1. AlTa2W5 [Pm]: HSE03 cell volume per atom 16.2 Å3/atom
2. K2Zn(CN)4 [Fd-3m]: r2SCAN+D4 cell volume per atom 22.0 Å3/atom [lab value: volume = 22.41 Å³/atom (diffraction)]
3. RhSe2 [Pnma]: r2SCAN meta-GGA cell volume per atom 19.7 Å3/atom [lab value: RhSe2 (Pa-3): volume = 17.84 Å³/atom (diffraction)]
4. rhombohedral LiFeO3 [R-3]: MACE-MPA-0+D3(BJ) (machine-learned potential) cell volume per atom 9.8 Å3/atom
5. BaTe4O9 [C2/c]: r2SCAN meta-GGA cell volume per atom 17.1 Å3/atom [lab value: volume = 16.88 Å³/atom (293 K, diffraction)]
6. orthorhombic Eu3NbN4 [Fmm2]: r2SCAN meta-GGA cell volume per atom 15.7 Å3/atom
7. tetragonal HfPd2In [P4/mmm], -0.75% strain applied along the [100] axis: MS-PBEl cell volume per atom 17.9 Å3/atom
8. BaCaMg4Sb4 [Cmmm], 1 + 1 superlattice: SG4 cell volume per atom 28.4 Å3/atom
9. tetragonal ScMnRuSi2 [I-4m2]: r2SCAN+rVV10 cell volume per atom 15.2 Å3/atom
10. rhombohedral YBiZrO5 [R3m]: r2SCAN+rVV10 cell volume per atom 13.3 Å3/atom
11. monoclinic Pd3PtSi4 [Pm]: r2SCAN meta-GGA cell volume per atom 14.8 Å3/atom
12. tetragonal YbPd5Al2 [I4/mmm]: r2SCAN meta-GGA cell volume per atom 15.6 Å3/atom
13. rhombohedral BaCu4As2 [R-3m]: DFT (PBEsol) cell volume per atom 17.4 Å3/atom [lab value: volume = 18.09 Å³/atom (diffraction)]
14. MgZnSnO4 [Imma]: r2SCANh cell volume per atom 11.4 Å3/atom
15. Mn2FeAs [F-43m], -0.5% uniaxial strain along [111]: DFT (PBEsol) cell volume per atom 11.2 Å3/atom
16. orthorhombic Cs2CaS2 [Ibam]: HSE12 cell volume per atom 38.2 Å3/atom